Crystal & Symmetry & Case & Theory & V/N [Å^3/atom] & experiment \\
\hline
Ga$_2$S$_3$ & #36 & - & r2SCAN+rVV10 & 21.6 & Ga2S3 (Cc): volume = 21.34 Å³/atom (294 K, diffraction) \\
BaGaSiH & #156 & - & LAK & 21.6 & volume = 21.11 Å³/atom (diffraction) \\
Fe2Se3 & Cc & - & r2SCAN & 24.7 & - \\
Li$_3$Pd$_2$ & #166 & - & r2SCAN & 14.7 & - \\
Cr3Si11O16Se9 & P-3m1 & - & r2SCAN & 18.4 & - \\
black As & - & - & r2SCAN+rVV10 & 23.5 & volume = 22.13 Å³/atom (diffraction) \\
CaPb$_2$O$_3$ & #47 & - & r2SCAN & 20.9 & - \\
NaBaAgC$_4$ & #160 & - & r2SCAN & 27.1 & - \\
MgCN$_2$ & #166 & - & PET-OMat-S (machine-learned potential) & 11.2 & - \\
Cs2PoF6 & P-3m1 & - & r2SCAN & 20.7 & - \\
rutile SnO2 & P42/mnm & at 4 GPa & SevenNet-l3i5+D3(BJ) (machine-learned potential) & 12.1 & SnO2 (P42/mnm) at ambient pressure: volume = 11.92 Å³/atom (diffraction) \\
SnCN2 & R-3m & - & SevenNet-0 (machine-learned potential) & 17.0 & - \\